{"formula": "AlMnLa₃Se₇", "sg": "P6₃", "case": "300 K", "xc": "r2SCAN+rVV10", "lattice thermal conductivity (κ_l) along [100] [W/m·K]": 1.0, "lattice thermal conductivity along the b axis [W/m·K]": 1.0, "lattice thermal conductivity along the c axis [W/m·K]": 1.6}
{"formula": "Li2MnTeO6", "sg": "C2", "xc": "PBEsol+DMFT", "max. long-lived d moment (PM state) [Bohr magnetons]": 2.963, "maximum equal-time d-shell moment [Bohr magnetons]": 3.167}
{"formula": "α-GeSe", "xc": "r2SCAN+D3", "remark": "D3 may have made this false", "ε_s": 18}
{"formula": "GaCoMn₂", "sg": "Imm2", "case": "300 K", "xc": "r²SCAN", "remark": "metallic, and in good metals electrons carry most of the heat; the lattice part leaves out scattering by electrons, so may be too high", "lattice thermal conductivity (κ_l) along [100] [W/m·K]": 17, "lattice thermal conductivity along the b axis [W/m·K]": 15, "lattice thermal conductivity along the c axis [W/m·K]": 13}
{"formula": "Cr₂Ba₃S₆", "sg": "R3̄c", "case": "substitutional Sr impurity at the Ba site (SrBa), 1 out of 12", "xc": "AM05", "remark": "not the ground state; doubtful: it includes the strain energy of another functional's geometry", "energy of substitution [eV]": 0.2}
{"formula": "β-Si₃N₄", "case": "complex of antisite Si on the N sublattice and an interstitial O atom (Si(N)–Oᵢ)", "xc": "PBE0", "remark": "Si_N–O_i can rearrange into a lower defect", "(-1/-3) thermodynamic transition level above the valence band edge [eV]": 5.26}
{"formula": "a-Si₂₆.₄La₈.₃O₆₅.₃", "xc": "r2SCAN+rVV10", "remark": "a learned potential made the glass", "material density [g/cc]": 3.35}
{"formula": "Ba2LaGeS5", "sg": "Cmc21", "xc": "r2SCAN+rVV10", "modulus of elasticity in shear [GPa]": 22.3, "E [GPa]": 57.1, "Poisson ratio": 0.28, "D_calc [g/cc]": 4.33, "bulk modulus of elasticity [GPa]": 40.4, "Ranganathan–Ostoja-Starzewski anisotropy index": 0.96}
{"formula": "KH3PO3F", "sg": "P21/c", "xc": "r²SCAN", "compression modulus [GPa]": 16}
{"formula": "FeLa₄OS₆", "sg": "Cm", "xc": "HSE", "computed band gap [eV]": 1.9}
{"formula": "TiCu₃O₄", "sg": "P2/m", "xc": "r2SCAN+U", "copper 3d occupation number per atom": 9.5, "Cu 3d-band center vs. VBM (occupied states) [eV]": -1.84, "titanium 3d occupation number per atom": 1.9, "Ti 3d-band center vs. VBM (occupied states) [eV]": -5.01, "oxygen 2p occupation number per atom": 5.1, "O 2p-band center vs. VBM (occupied states) [eV]": -4.65}
{"formula": "Sc₂Se₃O₉", "sg": "P6₃/m", "case": "(101̄0) surface plane", "xc": "r²SCAN", "surface energy per unit area [J/m^2]": 0.5}
{"formula": "ZnSi₃₄C₃₅", "sg": "R3", "xc": "r2SCAN+rVV10", "largest on-site spin moment [Bohr magnetons]": 0.270}
{"formula": "Sn₂Sc₄N", "sg": "I4/mmm", "xc": "r²SCAN", "cell volume per atom [Å³ per atom]": 20}
{"formula": "FeK₃Se₃", "sg": "P2₁/c", "xc": "r²SCAN", "mean-field estimate of the ordering temperature [K]": 619, "Curie–Weiss temperature [K]": -657, "energy span of the magnon dispersion [meV]": 28}
{"formula": "Am2Sn2O7", "sg": "Fd-3m", "xc": "r²SCAN", "net magnetization [Bohr magnetons per atom]": 1.1}
{"formula": "L10 PtCo", "sg": "P4/mmm", "xc": "r²SCAN", "net magnetization [Bohr magnetons per atom]": 1.2, "experiment": "net moment = 1.2 μB/atom"}
{"formula": "Ir₄Cu₃O₁₂", "sg": "Im3̄", "xc": "r2SCAN+U", "net magnetization [Bohr magnetons per atom]": 0.4}
{"formula": "HgC₂NH₂I₂", "sg": "P1̄", "xc": "r2SCAN+rVV10", "NN C–H separation [Å]": 1.08, "NN C–N separation [Å]": 1.33, "NN Hg–N separation [Å]": 2.53, "NN Hg–I separation [Å]": 2.64}
{"formula": "NbSeCl₃", "sg": "P2/c", "xc": "r2SCAN and r2SCAN+rVV10", "highest polar longitudinal optical phonon frequency [cm⁻¹]": 379}
{"formula": "PtMnSbO₆", "sg": "Pc", "xc": "r2SCAN+U and HSE06", "longitudinal e_max [C/m2]": 0.54, "longitudinal d_max [pC/N]": 3.1, "maximum shear piezoelectric coefficient d [pC/N]": 5.4, "magnitude of the hydrostatic piezoelectric coefficient d_h [pC/N]": 1.4, "largest longitudinal piezoelectric voltage constant [mV m/N]": 29.8, "maximum thickness-mode electromechanical coupling coefficient k_t² [%]": 0.7}
{"formula": "Sr5In2Bi6", "sg": "Pbam", "xc": "r2SCAN+rVV10", "cell volume per atom [Å³ per atom]": 35}
{"formula": "AlB2-type CrB2", "sg": "P6/mmm", "xc": "HSE", "T_D [K]": 1052, "experiment": "Debye temperature = 570 K (calorimetric, low temperature, acoustic modes only convention, low-temperature heat capacity)"}
{"formula": "RbCON4H", "sg": "P-1", "xc": "r²SCAN", "nitrogen 2p occupation number per atom": 3.4, "N 2p-band center vs. VBM (occupied states) [eV]": -4.72, "hydrogen 1s occupation number per atom": 0.5, "H 1s-band center vs. VBM (occupied states) [eV]": -8.96}